First-principles data

- ordered InSe₀.₅S₀.₅ (space group No. 44), 2D sheet, thickness 1 layer: r2SCAN+D3(BJ) formation energy -0.66 eV per atom
- KEuSiS₄ (space group No. 4): r2SCAN+D3 formation energy -1.51 eV per atom
- BaPO3F (space group P21/c): r2SCAN formation energy -3.12 eV per atom
- ZrCoRhZn (space group F-43m): r2SCAN formation energy -0.49 eV per atom
- Zr₂Ge (zirconium germanide) (space group No. 129): r2SCAN-L formation energy -0.66 eV per atom
- RbLiMgPo₂ (space group No. 119): r2SCAN+rVV10 formation energy -1.02 eV per atom
- ordered Hg₀.₈Cd₀.₂S (space group No. 119): PBEsol formation energy -0.29 eV per atom
- CdSnGe2Cl8 (space group P-1): r2SCAN+rVV10 formation energy -1.09 eV per atom
- ferroelectric LiNbO3 (space group R3c): HSE06 formation energy -2.66 eV per atom [experiment: formation enthalpy = -1342 kJ/mol (rhombohedral, powder, 298 K, oxide melt solution calorimetry with thermochemical cycle)]
- PtTeO (space group No. 123): HSE06 (remark: doubtful: it includes the strain energy of another functional's geometry) formation energy 0.11 eV per atom
- intermetallic Na₂Zn₁₇ (space group No. 166): PBEsol formation energy -0.02 eV per atom
- C₁₂H₉BrN₂O (space group No. 2): r2SCAN+rVV10 formation energy -0.07 eV per atom
- HfTiSn₂Se₂Te₆ (space group No. 1): HSE06+D3(BJ) (remark: doubtful: it includes the strain energy of another functional's geometry) formation energy -0.54 eV per atom
- intermetallic Dy₂Ni₂Sn (space group No. 71): r2SCAN formation energy -0.61 eV per atom
- intermetallic TaTiRu₆ (space group No. 123): PET-OMAD-S (machine-learned potential) formation energy -0.19 eV per atom
- Ta₂Mo₄C₃N₃ (space group No. 156): rMS-RPBEl formation energy -0.24 eV per atom
- ScNbNi2Sn2 (space group R3m): r2SCAN formation energy -0.58 eV per atom
- BaSrCa₂O₂Se₂ (space group No. 156): r2SCAN formation energy -2.52 eV per atom
- BaCdCuAs₂ (barium cadmium copper arsenide) (space group No. 119): PBEsol formation energy -0.51 eV per atom
- C13H10BF2N3 (space group Cc): r2SCAN+rVV10 formation energy -0.30 eV per atom
- SnP₂S₆ (space group No. 146): vdW-DF-cx formation energy -0.30 eV per atom
- Ga₄AlSb₄As (space group No. 119): r2SCAN+SOC formation energy -0.25 eV per atom
- intermetallic IrAgCuAl₅ (space group No. 156): MACE-MPA-0 (machine-learned potential) formation energy -0.31 eV per atom
- CsHg2GaTe4 (space group I222): r2SCAN formation energy -0.53 eV per atom
- IrS₂ (iridium sulfide) (space group No. 62): r2SCANh formation energy -0.57 eV per atom [experiment: formation enthalpy = -138 kJ/mol]
- HfCrGe (hafnium chromium germanide) (space group No. 189): r2SCAN formation energy -0.48 eV per atom
- stannite Cu₂ZnSiTe₄: r2SCAN+rVV10 formation energy -0.21 eV per atom
- Rb2PdI4 (space group P4/mmm): r2SCAN+rVV10 formation energy -1.07 eV per atom
- intermetallic Sr₂CuZn (space group No. 160): LDA (remark: doubtful: it includes the strain energy of another functional's geometry) formation energy -0.11 eV per atom
- Zr2TiN4 (space group Cmc21): r2SCAN formation energy -1.73 eV per atom
- ScGaO₃ (scandium gallium oxide) (space group No. 185): r2SCAN formation energy -2.97 eV per atom
- Mg₂Ga₂Te₂S₃ (space group No. 164): r2SCAN+rVV10 formation energy -1.03 eV per atom